{"formula": "ZnSiN2 (Pna21, Z = 4, powder XRD)", "source": "measured", "cell volume [Å³]": 165.5}
{"formula": "Ca7B14Rh20 (Fmmm, Z = 4, diffraction)", "source": "measured", "cell volume [Å³]": 2157}
{"formula": "Re2N (P63/mmc, Z = 2, synchrotron powder X-ray diffraction)", "source": "measured", "cell volume [Å³]": 68.53}
{"formula": "ZrAl (Cmcm, 8 atoms per cell)", "source": "measured", "cell volume [Å³]": 155.4}